We ran PBEsol on ordered Mg₀.₂Zn₀.₈S₀.₈Se₀.₂ [R3m] and found that its calculated Eg (direct) is 1.604 eV. When 2H-Si (-1.5% biaxial strain in the (10-10) plane) is calculated with GW (G0W0 from r2SCAN), the calculated Eg (direct) is 1.608 eV. When Si (Fd-3m) is measured, the smallest direct gap is 3.29 eV (at 300 K, by electroreflectance, on a single crystal). We ran r²SCAN on stannite Cu₂CdSnTe₄ (+2.25% uniaxial strain along [100]) (remark: doubtful: the gap is so narrow that the bands may be crossed or inverted) and found that its calculated Eg (direct) is 0.109 eV. When ordered Hf₀.₅Zr₀.₂₅Ti₀.₂₅S₂ [Pm] is calculated with r2SCAN+D3(BJ), the calculated Eg (direct) is 0.853 eV.